DFT results

| Compound | Symmetry | Case | Functional | Remark | Result | measured |
|---|---|---|---|---|---|---|
| AuCu₂In | P3̄m1, No. 164 | - | GGA-PBEsol | - | density of states within about 0.2 eV of the Fermi energy 0.302 states/eV per atom; average vF 9.153 10⁵ m/s; Hill-averaged shear modulus GH 21.78 GPa; polycrystalline Young's modulus (Hill) 61.49 GPa; stiffness matrix element C11 121.3 GPa; stiffness matrix element C12 103.1 GPa | - |
| CdCl₄Mn | C2/m, No. 12 | 2D form, layer number N = 1 | LDA | doubtful | mh* (harmonic average over directions) 1.398 m0 | - |
| AgBr₄Cs₂Li | P4̄m2, No. 115 | - | r²SCAN | - | net magnetization 0.00 μ_B/atom | - |
| CMgN₂ | R3m, No. 160 | - | HSE06 | - | theoretical Eg (direct) 5.20 eV | - |
| CSc₂Tl | P3̄m1, No. 164 | - | r²SCAN | - | ρ_calc 6.84 g/cm^3; signed distance to the hull of all other phases (positive above) 53 meV atom⁻¹; cohesive energy Ec 5.02 eV atom⁻¹; density of states at the Fermi level 0.45 per eV per atom | - |
| CdCl2-type Br₂Cd | - | at 4 gigapascals | HSE06@PBE | - | theoretical band gap 3.78 eV | Br2Cd (R-3m) at ambient pressure: band gap 4.5 eV |
| MnVO4 | Pnc2 | - | r²SCAN | - | V/N 9.6 Å³ per atom | - |
| MgHfIr2 | Fm-3m | - | r²SCAN | - | ρ_calc 15.25 g/cm^3; signed distance to the hull of all other phases (positive above) -87 meV atom⁻¹; cohesive energy Ec 6.49 eV atom⁻¹; density of states at the Fermi level 0.05 per eV per atom | - |
| Mo₃ReS₅Se₃ | Pm, No. 6 | - | rev-vdW-DF2 | - | density of states within about 0.4 eV of the Fermi energy 0.262 states/eV per atom | - |
| SrNi2As2 | I4/mmm | - | GGA-PBEsol | - | ΔHf -0.70 eV atom⁻¹ | - |
| Al₂PSb | P4̄m2, No. 115 | -1.2% strain applied along the [110] axis | PBE0 | - | theoretical band gap 1.79 eV | - |
| GaGeHSr | P3m1, No. 156 | - | LDA | - | V/N 18.1 Å³ per atom | - |
| TaVN2 | P-6m2 | - | GGA-PBEsol | without LO-TO splitting | highest optical phonon frequency at Γ 652 cm⁻¹ | - |
| (S4)(BBr4)2 | P-1 | - | r²SCAN+D4 | - | theoretical Eg (direct) 0.94 eV | - |
| Cs₂FGaH₅Li | Cm, No. 8 | - | LDA | - | effective mass of electrons 0.42 m0 | - |
| antifluorite K₂Te | - | +2% strain applied along the [001] axis | GGA-PBEsol | - | V/N 44.1 Å³ per atom | unstrained K2Te (Fm-3m): volume 45.15 Å³/atom (diffraction) |